Simulation summary

## CsNiO<sub>2</sub> in No. 12
DFT-r2SCAN results
bulk elastic modulus: 36 GPa

## BaAg6O4 in Pnna
DFT-r2SCAN results
bulk elastic modulus: 59 GPa

## NaCu2O2 in Pnma
DFT-r2SCAN results
bulk elastic modulus: 74 GPa

## Mg<sub>2</sub>Sc<sub>2</sub>O<sub>5</sub> in No. 166
r2SCAN+rVV10 results
bulk elastic modulus: 99 GPa

## RuCu<sub>4</sub>Au<sub>4</sub> in No. 139
SevenNet-l3i5 (machine-learned potential) results
remark: doubtful: it relaxed to a cell whose proportions differ from the given one's by over 8%
bulk elastic modulus: 140 GPa

## M'-erbium tantalate
DFT-r2SCAN results
bulk elastic modulus: 163 GPa

## AuAlS2 in Pccm
r2SCAN+rVV10 results
bulk elastic modulus: 30 GPa

## palladium hydride (PdH) in No. 225
revPBE results
bulk elastic modulus: 164 GPa
experiment: bulk modulus 147 GPa (X-ray diffraction to 100 GPa)